{"compound": "Rb2ScOF3", "space_group": "Immm", "method": "r²SCAN", "formation enthalpy [eV per atom]": -3.37}
{"compound": "monoclinic PtPoO4", "space_group": "P2_1/c, monoclinic", "method": "r2SCAN+rVV10", "theoretical density [g/cm^3]": 10.29, "E_hull (compound itself excluded from the hull) [meV atom⁻¹]": 27, "E_coh [eV per atom]": 4.22}
{"compound": "monoclinic SnBeF4", "space_group": "C2/c, monoclinic", "method": "r2SCAN+rVV10", "atomic volume [Å³ per atom]": 13.4}
{"compound": "WSeS", "system": "sheet", "method": "LDA", "mean nearest-neighbour (NN) spacing [Å]": 2.429, "thickness t measured between outermost atomic centres [Å]": 3.438, "a [Å]": 5.522, "mean Se–neighbor distance (3 nearest neighbors) [Å]": 2.517, "mean S–neighbor distance (3 nearest neighbors) [Å]": 2.387}
{"compound": "monoclinic ordered Hf0.75Zr0.25N (0 1 0) surface", "space_group": "C2/m, monoclinic", "system": "4.8 Å film", "method": "PBEsol", "surface energy γ [J m⁻²]": 3.08}
{"compound": "MnVO(PO4)", "space_group": "C2/c", "method": "r²SCAN", "formation enthalpy [eV per atom]": -2.43}
{"compound": "rhombohedral NbSc2PbO6", "space_group": "R32, rhombohedral", "method": "SevenNet-l3i5 (machine-learned potential)", "remark": "without LO-TO splitting", "highest optical phonon frequency at Γ [cm-1]": 655}
{"compound": "Al2ReN4", "space_group": "I-4", "method": "r²SCAN", "theoretical density [g/cm^3]": 5.45, "E_hull (compound itself excluded from the hull) [meV atom⁻¹]": 327}
{"compound": "rhombohedral Nb3TiO6", "space_group": "R-3, rhombohedral", "method": "r2SCAN+U", "r2SCAN+U lattice heat capacity per unit volume at 298 K in the harmonic approximation [MJ/(m³·K)]": 2.40}
{"compound": "hexagonal BeLi2Ge", "space_group": "P6_3/mmc, hexagonal", "method": "PBEsol", "electron-phonon-coupling-weighted log-average phonon energy [meV]": 35.5, "λ × mean-squared phonon energy [meV²]": 520}
{"compound": "rhombohedral KGeCl3", "space_group": "R3c, rhombohedral", "method": "r²SCAN", "theoretical density [g/cm^3]": 2.28, "E_coh [eV per atom]": 3.18}
{"compound": "TiZrPtS6", "system": "ultrathin sheet, +0.75% biaxial strain in its plane", "method": "PBE+SOC", "ionization energy [eV]": 6.19}
{"compound": "B2 CoSc", "method": "r²SCAN", "theoretical density [g/cm^3]": 5.58, "E_hull (compound itself excluded from the hull) [meV atom⁻¹]": -78, "E_coh [eV per atom]": 4.67, "total DOS at the Fermi energy [per eV per atom]": 0.28}
{"compound": "monoclinic ScI3Cl2", "space_group": "C2/m, monoclinic", "method": "r2SCAN+rVV10", "theoretical density [g/cm^3]": 4.21, "E_coh [eV per atom]": 3.24}
{"compound": "tetragonal FeAgRbF6", "space_group": "P4/nmm, tetragonal", "method": "r2SCAN+U", "formation enthalpy [eV per atom]": -2.30}
{"compound": "hexagonal close-packed Ti", "method": "PBEsol", "remark": "doubtful", "ν_H": 0.332, "speed of sound (longitudinal, polycrystalline) [km s⁻¹]": 6.122, "transverse elastic wave velocity in the polycrystal [km s⁻¹]": 3.071, "elastic Debye temperature θ_D [K]": 401.3, "measured": "Poisson's ratio 0.33 (α (hcp), 293 K), longitudinal speed of sound 6.067 km/s (hcp, polycrystal, textured rolled and annealed plate), transverse speed of sound 3125 m/s (298 K), Debye temperature 420 K (α, calorimetric)"}
{"compound": "hexagonal BeHoSi", "space_group": "P6_3/mmc, hexagonal", "method": "phonons alone in r2SCAN, at 300 K", "r2SCAN electron mean free path at 300 K [nm]": 9.2}
{"compound": "cadmium thiogallate (Ga2CdS4)", "method": "BLYP+D3(BJ)", "hole eff. mass (directional harmonic avg.) [mₑ]": 0.503, "measured": "hole mass 0.59 m_e (single crystal, 10 K, analysis of measured exciton spectra)"}
{"compound": "tetragonal Si3O4Br2Cl2", "space_group": "I4_1, tetragonal", "method": "r²SCAN", "theoretical density [g/cm^3]": 1.96, "E_coh [eV per atom]": 4.95}
{"compound": "trigonal ordered CdSe0.5Te0.5", "space_group": "P3m1, trigonal", "system": "+3% biaxial strain in the (0001) plane, other dimensions held", "method": "GLLB-SC", "calculated band gap E_g [eV]": 0.70}
{"compound": "orthorhombic HfCuTlS3", "space_group": "Cmcm, orthorhombic", "method": "r2SCAN+rVV10", "net magnetization [μB/atom]": 0.00}
{"compound": "hexagonal Cs2PoO3", "space_group": "P6_3, hexagonal", "method": "r²SCAN", "theoretical density [g/cm^3]": 5.34, "E_hull (compound itself excluded from the hull) [meV atom⁻¹]": 19, "E_coh [eV per atom]": 3.41}
{"compound": "tetragonal WZnPb2O6", "space_group": "I4mm, tetragonal", "method": "r2SCAN+rVV10", "theoretical density [g/cm^3]": 9.58, "E_hull (compound itself excluded from the hull) [meV atom⁻¹]": 22, "E_coh [eV per atom]": 5.18}
{"compound": "Sr4CoRe2O12", "space_group": "R-3m", "method": "r2SCAN+U", "atomic volume [Å³ per atom]": 12.5}
{"compound": "monoclinic TaUFrO6", "space_group": "P2_1/m, monoclinic", "method": "PBEsol", "atomic volume [Å³ per atom]": 17.4}
{"compound": "trigonal Y2GeI2", "space_group": "P-3m1, trigonal", "method": "HSE06", "calculated direct gap E_g^dir [eV]": 1.01}
{"compound": "orthorhombic Sn2SrSe4", "space_group": "Ama2, orthorhombic", "method": "r²SCAN", "formation enthalpy [eV per atom]": -0.97}
{"compound": "tetragonal Ga2Rh2Sr", "space_group": "I4/mmm, tetragonal", "method": "r²SCAN", "net magnetization [μB/atom]": 0.00}
{"compound": "monoclinic GaIn2Se2S", "space_group": "Cm, monoclinic", "system": "ultrathin sheet, 1 layer", "method": "MACE-MPA-0+D3(BJ) (machine-learned potential)", "energy of cleavage [J m⁻²]": 0.28}
{"compound": "rhombohedral Fe2Ni3GeO8", "space_group": "R3m, rhombohedral", "method": "r2SCAN+U", "theoretical density [g/cm^3]": 5.67}
{"compound": "TaRe2", "space_group": "P-3m1", "method": "r²SCAN", "DOS within ~0.2 eV of E_F [states/eV per atom]": 0.717, "Fermi velocity averaged over the Fermi surface [10⁵ m/s]": 6.376}
{"compound": "Janus SnSSe", "space_group": "P3m1, trigonal", "system": "+2% biaxial strain in the (0001) plane", "method": "LDA", "lowest ω_opt(Γ) (< 0 if imaginary) [cm-1]": 150.8}